First-principles data

[r²SCAN+U] KNi(SeO4)2 (P-1): E_above_hull = 62 meV per atom, density ρ = 3.73 g/cc
[r2SCAN] Sc2AuZn3 (Pmm2): C11 = 129 GPa, C12 = 51.9 GPa, C13 = 47.3 GPa, C22 = 193 GPa, C23 = 77.5 GPa, C33 = 207 GPa
[r²SCAN+rVV10] CsCuUS4 (P2_1/m): modulus of the copper nuclear quadrupole coupling e²Qq/h = 23.9 MHz, highest Cu NQR frequency = 13.0 MHz
[r2SCAN] LaIrGe2 (Cmcm): resistivity–mean free path product along the worst axis = 50.9 ×10⁻¹⁶ Ω m²
[HSE06 + spin-orbit coupling] AgCuCdGeSe4 (I-4), hole transport: Seebeck coefficient at 300 K and a carrier concentration of 1e+18 cm⁻³ = 480 μV K⁻¹, Seebeck coefficient at 300 K and a carrier concentration of 1e+19 cm⁻³ = 291 μV K⁻¹, Seebeck coefficient at 300 K and a carrier concentration of 1e+20 cm⁻³ = 135 μV K⁻¹, Seebeck coefficient at 300 K and a carrier concentration of 1e+21 cm⁻³ = 55 μV K⁻¹
[r²SCAN+rVV10] Hg2Cd2ZnTe5 (I-4m2): formation enthalpy = -0.37 eV atom⁻¹
[r2SCAN] Mo3Zn3N (Fd-3m): C11 = 394 GPa, C12 = 153 GPa, C44 = 126 GPa
[PET-OMAD-S+D3(BJ) (machine-learned potential)] sulfur dioxide (Aea2), under an applied pressure of 1 GPa: atomic volume = 15.8 Å³ per atom; vs experiment: SO2 (Aea2) at ambient pressure: volume 18.45 Å³/atom (143 K, diffraction)
[HSE06, on the structure from r²SCAN+U] AlCrV2O8 (P-1): high-frequency dielectric constant = 4.97
[r2SCAN] GaSnTaO6 (P-31c): modulus of the oxygen nuclear quadrupole coupling e²Qq/h = 4.70 MHz, highest O NQR frequency = 1.29 MHz
[r²SCAN+U] FePaV2O6 (P1): effective mass of electrons = 31.00 m_0
[r²SCAN+rVV10] CdSn7O8 (Pmm2), freestanding sheet, 1-layer slab: cleavage energy Ecl = 0.57 J/m^2
[r²SCAN+U] Al4VO7 (Cmcm): isochoric specific heat capacity (298 K) = 0.724 J/(g K)
[r²SCAN+U] Mn3GeO6 (R3): E_above_hull = 25 meV per atom, density ρ = 5.33 g/cc
[r2SCAN] anatase TiO2 (I41/amd), vacancy of Ti next to interstitial H (remark: the host may rearrange around v_Ti–H_i(+1); the host may rearrange around v_Ti–H_i(0)): metastable (+1/0) donor level above the valence band = 1.26 eV
[PET-OMat-S (machine-learned potential)] Ni3Au3Pd2 (C222): formation enthalpy = 0.04 eV atom⁻¹
[HSE06] Pd15AgSn4 (P4/mmm): formation enthalpy = -0.55 eV atom⁻¹
[HSE03] RbLiHgF6 (P312): DOS near EF (about ±0.2 eV) = 1.032 states/eV per atom
[r2SCAN] Ti2Pd3Cu (P4mm): ⟨V_Bader⟩(Ti) = 9.7 Å^3, ⟨V_Bader⟩(Pd) = 18.4 Å^3, ⟨V_Bader⟩(Cu) = 13.9 Å^3
[r²SCAN + spin-orbit coupling] Sc3CrS6 (R-3): spin magnetization = 0.17 T
[r²SCAN + spin-orbit coupling] In2Te3 (Imm2) (remark: The undoped crystal's own electrons and holes change the coefficient by 10 μV/K or more up to 10¹⁸ per cm³ at 600 K and up to 10¹⁹ at 900 K, and the second set's often at heavier doping and lower temperature too. Those values, of which some even have their sign reversed, hang on the gap, and on giving electrons and holes the same relaxation time. r2SCAN usually makes a gap too narrow. HSE06 gives these bands a gap of 0.86 eV): thermoelectric power of the undoped crystal at 300 K = -550 μV K⁻¹, thermoelectric power of the undoped crystal at 600 K = -295 μV K⁻¹, thermoelectric power of the undoped crystal at 900 K = -228 μV K⁻¹
[r2SCAN] SrLaSn2 (P4/mmm): lightness (L*) = 77, a* = 4, CIELAB b* = 0.00, C* (CIELAB color) = 4
[r2SCAN] BaAuGe(11-24) surface (P6_3/mmc): WF = 3.10 eV
[r²SCAN+rVV10] W3Te4Se2 (P3m1) (remark: without LO-TO splitting): highest-frequency Γ mode without LO–TO splitting = 293 cm⁻¹